Simulation summary

* CrO in Cccm, at 600 K: r2SCAN+U cubic anharmonic force as a percentage of the harmonic force at classical thermal displacements 24, 4ph percentage of the scattering rate of heat-carrying modes 24, off-diagonal contribution to lattice thermal conductivity in percent 1
* MoNb4 in I4/m, biaxially strained by -1% in the (001) plane: r2SCAN meta-GGA lowest optical phonon frequency at Γ (imaginary shown as negative) 161.7 1/cm
* enargite (AsCu3S4): HSE06 hybrid DFT theoretical minimum direct energy gap 0.94 eV [experimental value: smallest direct gap 1.44 eV (optical and photocurrent spectra)]
* Ag2BeS4Sn in I-4: DFT-LDA theoretical band gap E_g 0.83 eV
* BaMnNi3ZnInGeAs in P4/nmm: r2SCAN meta-GGA volume 18.1 Å3/atom
* As2Th in Pnma: r2SCAN meta-GGA modulus of rigidity 56.5 GPa, Young's modulus 141 GPa, Poisson's ratio (μ) 0.25, ρ 8.71 g/cm3, inverse volume compressibility 95.1 GPa, universal anisotropy index (5G_V/G_R + K_V/K_R − 6) 0.23
* SrAg2SnSe2S2 in C2: r2SCAN+rVV10 modulus of rigidity 14.6 GPa, Young's modulus 39.3 GPa, Poisson's ratio (μ) 0.35, ρ 5.36 g/cm3, inverse volume compressibility 39.9 GPa, universal anisotropy index (5G_V/G_R + K_V/K_R − 6) 0.77
* In3Y2Zn in P6_3/mmc: r2SCAN meta-GGA free-carrier plasma frequency 3.54 eV, RMS Fermi velocity 5.28 ×10⁵ m/s, ρ_0λ product 21.7 ×10⁻¹⁶ Ω m², minimum plasma energy ħω_p 3.46 eV, largest principal value of ω_p 3.69 eV, product of bulk resistivity and mean free path (ρ_0λ) along the optimal axis 20.9 ×10⁻¹⁶ Ω m²
* hexagonal Li3P(0001) in P6_3/mmc, top layer Li, then LiP: r2SCAN meta-GGA isotropic surface stress f (tensile positive) 0.7 N/m
* SrTeF6 in P-1: r2SCAN meta-GGA volume 16.0 Å3/atom
* FeMnNb in Imma: PET-OMat-S (machine-learned potential) heat of formation -0.15 eV per atom
* Li2CN2(101)/Si2N2O(110) interface: r2SCAN+rVV10 separation work 1.83 J m-2, shortest interatomic distance across the interface 1.78 Å, interfacial dipole shift -1.44 eV